Calculated properties

Compound	Space group	Case	Functional	Remark	Result	experiment
Er2CuB4O10	P21/c	at 600 K	DFT (r2SCAN)	-	wavenumber below which vibrational modes carry 50% of the heat current 65 cm^-1; wavenumber below which vibrational modes carry 90% of the heat current 635 cm^-1	-
LaMg3(100)/hexagonal BN(0001) stack, lattice match 2	-	-	r2SCAN+rVV10	this method failed a lab check: work of separation	ideal work of separation (W_sep) 0.307 J/m^2	-
SrMg2AuGe	I4mm	-	DFT (r2SCAN)	-	principal EFG component Vzz at the Sr site 4.98 ×10²¹ V/m²; Sr quadrupolar asymmetry parameter ηQ 0.00; Sr NQCC (absolute value) 36.8 MHz; highest Sr NQR frequency 6.13 MHz; principal EFG component Vzz at the Mg site -0.23 ×10²¹ V/m²; Mg quadrupolar asymmetry parameter ηQ 0.87	-
Pt2S10Sn3	P-3m1	neutral Sn_{Pt}, 45 atoms per supercell, pure elements as reference	HSE06+D3(BJ)	doubtful: it includes the strain energy of another functional's geometry	formation enthalpy -0.6 eV	-
Na2MgSnSe4	C2	-	r2SCAN+rVV10 shifted to the HSE06 gap	-	index of refraction along b at a wavelength of 589 nm 2.47; refractive index n at 3° from [100] (λ = 589 nm) 2.49; n (λ = 589 nm, E nearly ⊥ ab) 2.68	-
AgInS2	Pna21	-	DFT (r2SCAN)	-	valence band edge slope dE_v/dT at room temperature with fixed lattice parameters 0.04 meV/K; ZPR_v at fixed lattice constants 40 meV; VB edge energy shift ΔEv at room temperature excluding lattice expansion 38 meV	-
Ruddlesden-Popper O4Sr2Zr	-	electrons	HSE06 + spin-orbit coupling	-	peak thermoelectric power factor per relaxation time at room temperature 9.0 ×10¹⁰ W/(m K² s); peak thermoelectric power factor per relaxation time at 600 K 18 ×10¹⁰ W/(m K² s); peak thermoelectric power factor per relaxation time at 900 K 27 ×10¹⁰ W/(m K² s)	-
C14 HfMn2	P63/mmc	-	MACE-MPA-0 (a learned potential that was trained on PBE), at its own relaxed structure and not DFT's	-	atomic volume 14 A^3/atom	volume 14.79 Å³/atom (diffraction)
CsCrVCl6	P312	-	r2SCAN+U+rVV10	-	E above hull 42 meV per atom; volumetric mass density 2.81 g/cm^3	-
PtSbSr	P-6m2	Sr 3d core level, reference: strontium, in space group 225	DFT (r2SCAN)	-	core-level binding energy referenced to the Fermi level 133.10 eV; shift in binding energy -1.10 eV; initial-state core-level shift -1.56 eV; BE shift due to core-hole screening 0.46 eV	-
Co2Mn3O24P6Sn	P1	-	r2SCAN+U	-	Bader volume averaged over Co sites 10.9 Å³; Bader volume averaged over Mn sites 7.3 Å³; Bader volume averaged over Sn sites 9.6 Å³; Bader volume averaged over P sites 2.8 Å³; Bader volume averaged over O sites 14.9 Å³	-
SrPdO2	Cmme	-	DFT (r2SCAN)	-	spectral width of the indefinite-permittivity range 0.44 eV; average imaginary part of the interband relative permittivity (800–2500 nm) 8.3	-
F-43m GaP(110) on I-42d CuGaSe2(110)	-	-	r2SCAN+rVV10	-	ideal work of separation (W_sep) 1.56 J/m^2; minimum interfacial distance 2.21 Å; dipole-induced potential shift at the interface 0.0133 eV	-
double perovskite EuO6SbSr2	-	-	hybrid DFT (HSE06)	-	electronic contribution to the dielectric constant 3.66; index of refraction (n) 1.91; linear birefringence 0.010; optical reflectivity at photon energies below Eg 0.098; clamped-ion polarisability 16.2 Å³ per formula unit	-
CdSe	Fm-3m	-	DFT (r2SCAN)	-	Pugh's ratio B/G 2.06; longitudinal sound velocity vL 4.09 km s⁻¹; transverse acoustic velocity 2.22 km s⁻¹; average sound velocity 2.48 km s⁻¹; TD 260 K; minimal lattice thermal conductivity (k_min) 0.59 W/mK	CdSe (P63mc): longitudinal speed of sound 3.86 km/s (300 K), mean speed of sound 1.831 km/s (polycrystal, 295 K, ultrasonic pulse-echo), Debye temperature 180 K; CdSe (hexagonal, class 6mm, P63mc): transverse speed of sound 1540 m/s (piezoelectrically stiffened shear mode v4D)
O6RaSb2	P-31m	-	r2SCAN+D4	-	effective mass of electrons 0.39 m₀	-
melt-quenched amorphous Hf0.3333O0.6667	-	V_{Hf}, site-averaged	DFT (r2SCAN)	the same calculation in HSE06 failed its lab check; a learned potential made the glass	(-2/-3) thermodynamic transition level above the valence band edge 1.53 eV; (-3/-4) thermodynamic transition level above the valence band edge 1.03 eV; (-2/-4) thermodynamic transition level above the valence band edge 1.28 eV	-
ordered Mg0.25Hg0.25Zn0.5S	I-42m	Zn_{Mg}	r2SCAN with HSE06 band edges	further charges may be stable	(+2/0) thermodynamic transition level above the valence band edge 0.07 eV; (+2/0) thermodynamic transition level below the conduction band edge 2.61 eV	-
Si2Y	P6/mmm	dilute Ga solute	DFT (r2SCAN)	it replaces Si; with a chemical potential of 0.0 eV for the replaced atom	solution energy relative to the elemental solute -0.40 eV	-
Al8Cl8O7	Pmm2	-	derived from HSE06, and from the study of self-trapping (r2SCAN+rVV10, with the carrier's self-interaction removed)	-	calculated bandgap minus the depth of the self-trapped hole (STH) level 1.28 eV	-
Li14O14Rb2Sn3	Immm	-	r2SCAN shifted to the HSE06 gap	-	RI at 589 nm (along a) 1.75; index of refraction along b at a wavelength of 589 nm 1.75; n (E ∥ c, λ = 589 nm) 1.76	-
In3Ni5RhSn3	Pmm2	-	DFT (r2SCAN)	-	C_abs/V of a small sphere in water (400–700 nm) 21 μm²/μm³; C_abs/V of a small sphere in water (700–1350 nm) 4.0 μm²/μm³	-
ε1-Cu3Ge	Pmmn	-	DFT (r2SCAN)	-	Cu a-axis RMS displacement at 298 K 0.091 Å; b-axis RMS displacement of Cu at 298 K 0.097 Å; root-mean-square displacement of copper along the c axis at 298 K 0.095 Å; Ge a-axis RMS displacement at 298 K 0.077 Å; b-axis RMS displacement of Ge at 298 K 0.082 Å; root-mean-square displacement of germanium along the c axis at 298 K 0.087 Å	-
scheelite GeO4Zr	-	+1.6% equibiaxial strain in (100), other strain components zero	PET-OMAD-S (machine-learned potential)	-	lowest ω_opt(Γ) (< 0 if imaginary) 156.0 cm^-1	-
ZnInAlO4	Cmcm	at 300 K	DFT (r2SCAN)	-	κL along a 14 W/mK; phonon thermal conductivity along b 16 W/mK; κph ∥ c 21 W/mK	-
ordered ScAs0.2P0.8	I4/m	-	DFT (r2SCAN)	-	ε″ (interband, 3 eV) 12; ε″ (interband, 5 eV) 11	-
PdScSi	Pnma	(101) slab, top layer ScSi, then Sc	DFT (r2SCAN)	-	surface relaxation Δz of the outer Sc atoms (relative to the slab center, outward positive) -0.12 Å; surface relaxation Δz of the outer Si atoms (relative to the slab center, outward positive) -0.26 Å	-
KMgBi	P4/nmm	-	HSE06 + spin-orbit coupling	-	intrinsic Seebeck coefficient at room temperature -428 uV/K; intrinsic Seebeck coefficient at 600 K -226 uV/K; intrinsic Seebeck coefficient at 900 K -167 uV/K	-
rutile O2Sn	P42/mnm	-	DFT (r2SCAN)	-	mh* (ab plane) 1.4 m₀; hole eff. mass (c direction) 1.9 m₀	-
Lu5Sn3	P63/mcm	-	PBE0	-	E_form -0.8 eV/atom	-
ordered ZnSe0.5S0.5	R3m	V_{Se}, at the allowed chemical potentials that minimize its formation energy	r2SCAN with HSE06 band edges	-	formation energy at the VBM for charge state +2 -0.42 eV; formation energy at the VBM for charge state +1 1.25 eV; formation energy at the VBM for charge state -1 4.54 eV; formation energy at the VBM for charge state -2 6.81 eV	-
AuTi2V	P42/mmc	-	PET-OMat-S (machine-learned potential)	-	E_form -0.2 eV/atom	-